Simulation summary

Compound  Space group  Case  Functional  Remark  Result  experimental value
Mg5CBi2  Cmc2_1  -  r2SCAN+rVV10  -  net magnetic moment 0.00 μB/atom  -
Ba2MgB6O12  R-3  -  hybrid DFT (HSE06)  -  calculated least direct gap 7.56 eV; calculated band gap with spin-orbit coupling 7.19 eV  optical gap 6.97 eV (single crystal, UV transmission cut-off)
LiMg4Ru2H13  P63/mmc  99Ru Mössbauer spectrum  DFT (r2SCAN)  -  isomer shift against Ru metal (Ru) -0.10 mm/s; quadrupole coupling (Ru) 0.01 mm/s; field gradient Vzz (Ru) 0.152 ×10²¹ V/m²; field gradient's asymmetry (Ru) 0.00  -
sodium platinum selenide (Na2PtSe2)  Cmc2_1  uniaxial strain ε = +2.4% along [010]  MN12-SX  -  calculated band gap 1.98 eV  -
calcium phosphide (CaP5)  P2_1/m  -  DFT (r2SCAN)  -  states at the Fermi level 0.28 per eV per atom  -
C12H11CuIN3S2  P-1  -  r2SCAN+rVV10  -  energy above hull 252 meV/atom; cohesive energy 4.80 eV/atom; density 2.00 g/cm³; formation energy with spin-orbit coupling 0.012 eV/atom  -
lithium copper manganese oxide (LiCuMn2O6)  Cm  -  r2SCAN+U  -  field gradient Vzz (Li) -0.092 ×10²¹ V/m²; field gradient's asymmetry (Li) 0.84; quadrupole coupling size (Li) 0.089 MHz; highest NQR line (Li) 0.049 MHz; field gradient Vzz (Cu) -14.8 ×10²¹ V/m²; field gradient's asymmetry (Cu) 0.28  -
L10 iron platinum  P4/mmm  under +4.5% shear between [110] and [001]  DFT (r2SCAN)  -  density of states within about 0.2 eV of the Fermi level 0.618 states/eV per atom; mean Fermi velocity 5.309 10⁵ m/s; spin polarisation near the Fermi level -55.11 %; largest spin moment on one atom 3.244 μB; energy relative to the unstrained cell 8.478 meV/atom; shear stress 4.555 GPa  FePt (P4/mmm): ordered moment 2.8 μB (for Fe, by neutron diffraction, on a bulk sample)
potassium iron oxide (K3Fe2O4)  Fdd2  -  r2SCAN+U  -  calculated least direct gap 1.79 eV  -
sodium lithium tin chloride (NaLiSn2Cl6)  R3  -  HISS+SOC  -  lowest optical phonon at the zone centre (negative if imaginary) 42.75 cm⁻¹  -
magnesium vanadium oxide (MgVO2)  P4mm  (001) slab  r2SCAN+U  may be polar  surface energy 1.35 J/m2  -
thallium neptunium tungsten oxide (TlNpWO6)  Cm  -  r2SCAN+U  -  other spins edge below the valence band top 0.93 eV; other spins edge above the conduction band bottom 0.60 eV  -
intermetallic W3Rh  Fm-3m  -  BEEF-vdW  -  density of states within about 0.2 eV of the Fermi level 1.542 states/eV per atom; mean Fermi velocity 2.597 10⁵ m/s  -
sodium strontium tantalum sulfide (Na3Sr2TaS6)  C2/m  -  DFT (r2SCAN)  -  field gradient Vzz (Sr) 2.67 ×10²¹ V/m²; field gradient's asymmetry (Sr) 0.29; quadrupole coupling size (Sr) 19.7 MHz; highest NQR line (Sr) 3.26 MHz; field gradient Vzz (Ta) -6.89 ×10²¹ V/m²; field gradient's asymmetry (Ta) 0.46  -
zircon-type yttrium orthovanadate  -  yttrium self-interstitial (Y(i)), growth conditions giving the lowest defect formation energy  r2SCAN with HSE06 band edges  further charges may be stable  formation energy with Fermi level at valence band top (charge +3) -5.83 eV; formation energy with Fermi level at valence band top (charge +2) -3.08 eV  -
rubidium barium plutonium oxide (Rb2BaPu2O7)  I4/mmm  -  DFT (r2SCAN)  -  energy above hull 0.0 meV/atom; cohesive energy 5.33 eV/atom; density 7.06 g/cm³; formation energy with spin-orbit coupling -2.879 eV/atom  -